Computed values

Q: What does PBEsol give for trigonal Ga3P2N in P3m1?
A: The B0 is 99 GPa.

Task: estimate the r²SCAN result for orthorhombic MgFeH4 in Cmcm.
Answer: calculated density 3.32 g/cm^3, signed distance to the hull of all other phases (positive above) 141 meV/atom and E_coh per atom 2.72 eV per atom

Task: estimate the r²SCAN result for cubic BaFe4As12 in Im-3.
Answer: formation enthalpy -0.3 eV per atom

Q: What does r2SCAN+U give for tetragonal Ca2YbIn2H2 in I4/mmm?
A: The energy of the trivalent state relative to the divalent state is 0.63 eV per ion and the relative volume decrease for the 2+ → 3+ valence transition is 3.8 %.

Task: estimate the r²SCAN result for monoclinic Ac2Mo3Si4 in P21/c.
Answer: integrated solar absorptance A_sol of an optically flat surface 47 %, Q_LSP (−ε′/ε″) at 250 nm 0.11, reflectance at 250 nm 44 %, daylight transmittance at a film thickness of 10 nm 24 %, difference in reflectivity between polarization directions at a wavelength of 250 nm 6 points and ωp,mid/ωp,max (principal values) 0.90

Q: What does r²SCAN give for AlB2-type ZrB2 in P6/mmm (+1% biaxial strain in the (10-10) plane, other dimensions held)?
A: The calculated energy band gap is 0.0 eV.

Q: What does PBE force theorem give for rhombohedral Y2Fe6Co9Al2 in R-3m (transition: Curie)?
A: The Curie–Weiss temperature from the magnetic force theorem is 1325 K, the force-theorem magnon bandwidth is 597 meV and the Dsw (magnetic force theorem) is 505 meV Å².

Task: estimate the r2SCAN+rVV10 result for monoclinic KAgCl3 in C2/m.
Answer: calculated density 3.35 g/cm^3, signed distance to the hull of all other phases (positive above) -25 meV/atom, E_coh per atom 2.93 eV per atom and N(EF) 0.21 per eV per atom

Q: What does PET-OMAD-S (machine-learned potential) give for trigonal SrSn2Si2 in P-3m1?
A: The lowest q = 0 optical phonon frequency ν_opt (minus sign if imaginary) is 78.96 cm^-1.

Task: estimate the PBE0@PBE result for CuAu-ordered Ga2AsP in P-4m2.
Answer: calculated energy band gap 2.3 eV
When Ga2AsP (alloy, F-43m) is measured, the band gap is 2.0 eV (300 K).

Task: estimate the r²SCAN result for tetragonal TiV4PdSb2 in P-4m2.
Answer: shear modulus G 58 GPa and modulus of elasticity in tension 150 GPa

Task: estimate the r²SCAN result for rhombohedral Tl3Sb in R-3c.
Answer: Allen-Dynes logarithmic average frequency ωln calculated with the r2SCAN functional 4.0 meV, λL (clean limit, r2SCAN) 72 nm, intrinsic coherence length ξ0 from r²SCAN 97 nm, r2SCAN superconducting gap anisotropy on the Fermi surface 32 % and λ⟨ω²⟩ (r2SCAN) 34 meV²

Task: estimate the LDA result for V_Si^× in orthorhombic SnSiO4 in Cmmm (under +1.5% of biaxial strain in the (001) plane ({001} on the underlying tetragonal axes), 24-atom cell) (remark: doubtful).
Answer: total magnetic moment per cell 3.979 Bohr magnetons

Q: What does PBE give for cubic Rb2KRhF6 in Fm-3m?
A: The formation enthalpy is -2.4 eV per atom.

Task: estimate the PET-MAD-S 1.6 (machine-learned potential) result for HfVNb2N4 in P-6m2.
Answer: B0 260 GPa

Q: What does PBEsol give for Ir2Ni2GeSi in P-6m2 (remark: doubtful: it includes the strain energy of another functional's geometry)?
A: The formation enthalpy is -0.3 eV per atom.